Simulation summary

Crystal  Space group  Case  Functional  Remark  Result  experiment
BiLa₃  #221  -  r2SCAN+rVV10  -  bare conduction-electron plasma energy Ep 4.76 eV; lowest volume plasmon energy Ep 10.25 eV; −ε′/ε″ (633 nm) 0.79; total solar absorptance of an opaque surface 34 %; light transmittance τv of a 10 nm layer 34 %; mean interband ε″ (800–2500 nm) 46  -
MnCu₅F₁₂  #12  -  r2SCAN+U  -  E(VB) − E(VB−1) in the spin channel of the valence-band maximum 0.32 eV  -
Ba₂BN₂F  #62  C dopant on a N site, Wyckoff position 4c at (0.31, 0.25, 0.74), growth conditions giving the defect its lowest formation energy  r2SCAN with HSE06 band edges  -  formation energy E_f of the defect with charge 0 for a Fermi level at the top of the valence band 1.59 eV; formation energy E_f of the defect with charge -1 for a Fermi level at the top of the valence band 3.26 eV  -
Cs₂Ba₂C₃O₉  #199  -  DFT (r2SCAN)  -  B0 41 GPa  -
AlCl₃  #148  at 1.5 GPa  rVV10  -  wavenumber of the lowest-lying optical phonon at the Brillouin zone centre (negative if imaginary) 121.4 cm⁻¹  -
TlSbC₂O₆  #15  -  r2SCAN+rVV10  -  density of states effective mass for electrons 1.0 m_e; effective density of states in the conduction band at 300 K 2.7e+19 per cm³; spacing of the two lowest CBs 0.69 eV; hole mass 1.6 m_e; valence band DOS mass 3.3 m_e; hole effective density of states (Nv) at 300 K 1.5e+20 per cm³  -
Co₂CaAsP  #107  -  hybrid DFT (HSE06)  -  theoretical band gap 0.00 eV  -
AuSe  #87  -  r2SCAN+rVV10  -  enthalpy of formation -0.01 eV/atom  AuSe (C2/m): formation enthalpy = -7.95 kJ/mol (powder, 298.15 K, Knudsen effusion vapour pressure)
BaLaCuS3  Pnma  -  DFT (r2SCAN)  -  effective LO phonon energy ħω_LO 31 meV  -
Ba3Tb2O5Cl2  I4/mmm  (001) surface, ending in Cl over Ba  DFT (r2SCAN)  4f levels left out  direction-averaged surface stress (tensile positive) 0.5 N/m  -
Li4Pt2AlGe  P-4m2  -  DFT (r2SCAN)  -  Drude plasma energy ħΩ_p 6.11 eV; Fermi-surface rms average of vF 7.85 ×10⁵ m/s; interconnect figure of merit ρλ 10.8 ×10⁻¹⁶ Ω m²; minimum unscreened plasma frequency 5.37 eV; plasma frequency along the direction where it is highest 6.45 eV; resistivity–mean free path product along the best axis 9.69 ×10⁻¹⁶ Ω m²  -
Ti3Mo2Zn  P4/mmm  (101) surface, 9.0 Å film  PET-OMat-S (machine-learned potential)  -  surface formation energy 2.10 J/m2  -
film of Sb₂Te(0001) (P3̄m1) on HfZrO₄(001) (P1̄) [baddeleyite (001)]  -  -  r2SCAN+rVV10 with HSE06 band edges  this method failed a lab check: a barrier's change between two metals on one substrate  electron Schottky barrier 1.78 eV; hole Schottky barrier 3.59 eV  -
InZnSr₃  #63  -  DFT (r2SCAN)  -  C44 15.3 GPa; C55 13.5 GPa; C66 16.8 GPa  -
Sn₃In₈  #12  -  DFT (r2SCAN)  -  CIELAB lightness L* 94; CIELAB a* 0.00; yellowness (b*) -1; C* 1  -
InAl2Ga3Se5S  Cm  -  r2SCAN+D3(BJ)  -  hole effective mass (harmonic mean over directions) 0.391 m_e; enthalpy of mixing ΔH_mix from the Cm end members InGa₅Se₅S and InAl₅Se₅S -9.606 meV per atom  -
VCa₂N₃  #15  -  r2SCAN+rVV10  -  elastic shear modulus 57 GPa; elastic modulus (E) 145 GPa  -
Ta₂La₂SrN₆  #139  -  r2SCAN with spin–orbit coupling  The undoped crystal's own electrons and holes change the coefficient by 10 μV/K or more up to 10¹⁹ per cm³ at 600 K and up to 10²⁰ at 900 K, and the second set's often at heavier doping and lower temperature too. Those values, of which some even have their sign reversed, hang on the gap, and on giving electrons and holes the same relaxation time. r2SCAN usually makes a gap too narrow. HSE06 gives these bands a gap of 0.84 eV  S (undoped, 300 K) -330 uV/K; S (undoped, 600 K) -166 uV/K; S (undoped, 900 K) -120 uV/K  -
IrNi₂Ta  #38  -  DFT (r2SCAN)  -  minimum nickel–iridium bond distance d_min 2.57 Å; dNN(Ni–Ni) 2.58 Å; minimum tantalum–nickel bond distance d_min 2.59 Å; minimum tantalum–iridium bond distance d_min 2.62 Å  -
Ga₂MnMgO₆  #146  -  r2SCAN+U  -  conduction-band effective mass parallel to the ab plane 4.2 m_e; electron mass parallel to the c-axis 3.1 m_e  -
CuAlSe2  P42/m  -  r2SCAN+rVV10  -  energy above hull (E_hull) 147 meV per atom; cohesive energy 3.91 eV/atom; calculated density 4.13 g/cm3  CuAlSe2 (chalcopyrite, I-42d): density = 4.7 g/cm³
ZnCdMg₂Se₄  #8  -  DFT (PBEsol)  -  enthalpy of formation -0.90 eV/atom  -
RhCoZrSi₂  #119  -  DFT (r2SCAN)  -  average volume per atom 14.3 A^3/atom  -
IrRh₂Hf  #123  -  DFT (r2SCAN)  -  reflectance dip wavelength 500 nm; R at the reflectance dip 37 %  -